First-principles data

Y₄BSe₃ (space group Cmmm, #65); r2SCAN; elastic tensor component C11 145 GPa; elastic tensor component C12 35.5 GPa; elastic tensor component C13 62.4 GPa; elastic tensor component C22 169 GPa; elastic tensor component C23 28.2 GPa; elastic tensor component C33 156 GPa
ZrTiGe₂O₈ (space group Immm, #71), at 5 GPa; PET-OMat-S (machine-learned potential); softest optical mode frequency at q = 0 (negative if unstable) 18.98 1/cm
BaMgCu (space group P4/nmm, #129); HSEsol; density of states within about 0.4 eV of the Fermi energy 0.620 states/eV per atom
HfMn₃CuZn (space group R3m, #160); vdW-DF2; calculated energy band gap 0.00 eV
Y₃SeBr₇ (space group P3m1, #156); r2SCAN+rVV10; energy above hull (E_hull) 26 meV/atom; cohesive energy (E_coh) 4.49 eV per atom; crystal density 4.14 g/cc
Ca₂LaPd₄Ga₂ (space group C2/m, #12); r2SCAN; interband ε2 at 3 eV 8.0; interband ε2 at 5 eV 5.3
CrP3O9 (space group C2/c); r2SCAN+U; maximum spin moment within an atomic sphere 2.42 Bohr magnetons; stabilization energy of the best altermagnetic state over the best competing magnetic state -1.3 meV per magnetic atom
La2PuTaN5 (space group Cmc21); r2SCAN; effective DOS Nv (T = 300 K) 1.5e+20 per cm³; separation of the two highest valence bands in the VBM spin channel 0.00 eV; energy separation between the spin-up and spin-down valence-band maxima 0.96 eV
Na2ZnSiS4 (space group I-4); PET-OMAD-S (machine-learned potential); modulus of rigidity (Hill average) 11.77 GPa; Young's modulus (Voigt–Reuss–Hill average) 31.81 GPa; elastic tensor component C11 79.49 GPa; elastic tensor component C12 25.95 GPa; elastic tensor component C13 32.00 GPa; elastic tensor component C33 30.31 GPa
Ag₂CuTaTe₄ (space group P4̄2m, #111); r2SCAN+rVV10; energy spacing of the two uppermost valence bands 0.05 eV
Ag3AuS2 (space group Ibam), (010) surface, 6.3 Å film; MS1 (remark: doubtful: it includes the strain energy of another functional's geometry); surface energy σ 0.14 J m⁻²
Ni₅AuZn₆ (space group Cmmm, #65); r2SCAN; 3d-projected electron count per Ni site in the occupied bands 9.1; occupied Ni 3d band center relative to the Fermi level -1.74 eV; 5d-projected electron count per Au site in the occupied bands 9.7; occupied Au 5d band center relative to the Fermi level -5.65 eV; 3d-projected electron count per Zn site in the occupied bands 10; occupied Zn 3d band center relative to the Fermi level -7.56 eV
selenium (space group C222₁, #20), -3% strain applied along the [010] axis; GW (G0W0@r2SCAN); calculated energy band gap 1.70 eV; vs lab value: unstrained Se (hexagonal selenium, P3121): band gap = 1.8 eV (quoted experimental value)
LiCaFeN₂ (space group P2₁/c, #14); r2SCAN; maximum local magnetic moment 3.11 Bohr magnetons; saturation magnetic polarisation Js 0.00 T; energy change from FM to the most stable non-FM ordering -625.6 meV per magnetic atom
Pd2Ni2Al (space group I4/mmm); AM05+SOC; calculated energy band gap 0.00 eV
ScRhInAl₄ (space group P4/mmm, #123); HSE06; elastic tensor component C33 196.2 GPa; elastic tensor component C44 56.42 GPa; ν (Hill average) 0.253; polycrystalline longitudinal sound velocity 6.136 km/s; polycrystalline shear wave velocity 3.527 km/s; Debye temperature from elastic constants 447.2 K
MgCd3Te4 (space group P-43m), Mg vacancy; HSE06 (remark: further charges may be stable); E(2+/0) - E_VBM 0.42 eV; E_CBM - E(2+/0) 1.58 eV; E(0/2−) - E_VBM 0.71 eV; E_CBM - E(0/2−) 1.29 eV
La₄O₄(Se₂)(SeO₃) (space group P1̄, #2); r2SCAN; shear modulus G 33 GPa; modulus of elasticity 86 GPa
CsLiCN₂ (space group P2/c, #13), lithium-site magnesium, under the most favorable growth conditions for the defect; r2SCAN with HSE06 band edges; defect formation energy at the valence band maximum (q = +1) -1.96 eV
MgAu₆Al₅ (space group Cmmm, #65); r2SCAN; interband ε2 at 3 eV 5.2; interband ε2 at 5 eV 2.8
ZrFe5Al7 (space group Imm2); r2SCAN; logarithmic volume derivative of the magnetic moment 1.28; bulk modulus of elasticity 129 GPa
La₂ScSi₂ (space group Immm, #71); r2SCAN; plasma frequency 1.74 eV; Fermi-surface rms average of vF 2.48 ×10⁵ m/s; ρ0λ product 46.2 ×10⁻¹⁶ Ω m²; lowest Drude plasma frequency 1.22 eV; maximum Drude plasma frequency 2.34 eV; ρλ product along the best axis 30.9 ×10⁻¹⁶ Ω m²
indium(III) antimonide (space group P4/nmm, #129), in the unit cell of InBi; r2SCAN+D3(BJ) (remark: without LO-TO splitting); highest optical phonon frequency at Γ 157 1/cm; vs lab value: unstrained InSb (F-43m): highest zone-centre phonon = 184.8 cm⁻¹
CaCu₂Zn₄ (space group I4/mmm, #139); r2SCAN; Ca 3d projected DOS at the Fermi level (states/eV per Ca atom) 0.50; Cu 3d projected DOS at the Fermi level (states/eV per Cu atom) 0.089; Zn 3d projected DOS at the Fermi level (states/eV per Zn atom) 0.006
CuIn2S2Se2 (space group C2), As substituting for Se, 1 in 10; N12 (remark: doubtful: it includes the strain energy of another functional's geometry); substitution energy 0.95 eV
BaGa₂SiSe₆ (space group P1, #1); r2SCAN+rVV10; isochoric specific heat capacity (298 K) 0.298 J/g·K
Ag2ZnSiSe4 (space group I-4); r2SCAN+rVV10; crystal density 5.47 g/cc; E_compound − E_competing phases 11 meV/atom; cohesive energy (E_coh) 3.40 eV per atom
barium tungstate (space group Cmcm, #63), hole transport; r2SCAN + SOC; thermoelectric power (TEP) at room temperature with doping of 1e+18 per cubic centimetre 752 μV K⁻¹; thermoelectric power (TEP) at room temperature with doping of 1e+19 per cubic centimetre 554 μV K⁻¹; thermoelectric power (TEP) at room temperature with doping of 1e+20 per cubic centimetre 361 μV K⁻¹; thermoelectric power (TEP) at room temperature with doping of 1e+21 per cubic centimetre 194 μV K⁻¹
HgAuO₂ (space group P1̄, #2); r2SCAN + SOC; magnitude of the valence-band spin splitting 0.00 meV; spin-splitting coefficient αVB 0.00 eV Å; spin-orbit-induced spin splitting in the conduction band 0.00 meV; spin-splitting coefficient αCB 0.00 eV Å
Na₂ZnBe₂O₄ (space group C2/m, #12); r2SCAN; energy above hull (E_hull) 64 meV/atom; cohesive energy (E_coh) 4.63 eV per atom; crystal density 3.61 g/cc
AgGaSiSe₄ (space group I4̄, #82); r2SCAN and r2SCAN+rVV10; largest component of the Pockels tensor 4.41 pm/V; (n³r)_max 80.9 pm/V; maximum electro-optic figure of merit n³r/ε (ε along the field) 8.61 pm/V
Hf₂RuAu (space group Fm3̄m, #225); TM; cell volume per atom 17.8 Å³/atom